Simulation summary

crystal; space group; experiment; method; equilibrium volume V_0 from ML force field relaxation only (no DFT relaxation) [A^3/atom]; MLFF formation energy E_form of the MLFF-optimised structure without DFT re-optimisation [eV/atom]; ΔE_MLIP vs. competing phases (MLIP-relaxed, not DFT-relaxed) [meV per atom]
CaMgBeP2; P21/m; -; a learned potential, on a structure that the potential relaxed and DFT didn't; 18.56; -0.925; 64
Ni6Tm3Zn2; Im-3m; -; a learned potential, on a structure that the potential relaxed and DFT didn't; 15.37; -0.463; -7
CoReTb; Pnma; -; a learned potential, on a structure that the potential relaxed and DFT didn't; 17.56; 0.012; 192
FeBe2B2; C2/m; -; a learned potential, on a structure that the potential relaxed and DFT didn't; 8.13; 0.014; 208
InLaS3SeSr; Pnma; -; a learned potential, on a structure that the potential relaxed and DFT didn't; 24.52; -1.803; 87
ClRuSc2; P4/mmm; -; a learned potential, on a structure that the potential relaxed and DFT didn't; 18.74; -0.939; 226
Al3Y; Pm-3m; Al3Y (P63/mmc): formation enthalpy = -185.6 kJ/mol (Calvet calorimetry); a learned potential, on a structure that the potential relaxed and DFT didn't; 19.01; -0.456; 10
Mg4Zr5; P63/mmc; -; a learned potential, on a structure that the potential relaxed and DFT didn't; 22.36; 0.051; 57
Ca2O12V5; P2_1; -; a learned potential, on a structure that the potential relaxed and DFT didn't; 11.73; -2.674; 125